DFT-PBEsol run on BaMg4Ge2Si (P4/mmm) finished: cell volume per atom = 23 Å³/atom
DFT-r2SCAN run on beta-SbO2 (C2/c) finished: cell volume per atom = 13 Å³/atom; vs measured: volume = 12.66 Å³/atom (diffraction)
DFT-r2SCAN run on ScInAl2 (P4/mmm) finished: cell volume per atom = 19 Å³/atom
PET-OMat-S (machine-learned potential) run on MnMoIr6 (P-3m1), 2 + 2 superlattice finished: cell volume per atom = 14 Å³/atom
DFT-HSE06 run on BaMoBiO6 (No. 149) finished: cell volume per atom = 17 Å³/atom
DFT-PBEsol run on NaHS (No. 87) finished: cell volume per atom = 17 Å³/atom
DFT-r2SCAN run on Ba2Zr7O16 (No. 148) finished: cell volume per atom = 13 Å³/atom
DFT-r2SCAN run on LaCoNiAs2 (No. 129) finished: cell volume per atom = 17 Å³/atom
DFT-r2SCAN run on Ti3Pt4Al (No. 51) finished: cell volume per atom = 15 Å³/atom
WC run on MgHfPtZn (F-43m) finished: cell volume per atom = 17 Å³/atom
GFN1-xTB (tight binding) run on B2AsP (No. 156), (3+3) SL finished: cell volume per atom = 13 Å³/atom
r2SCAN+D3(BJ) run on Sb8Se5STe6 (No. 8), +1.5% axial strain in the [100] direction finished: cell volume per atom = 30 Å³/atom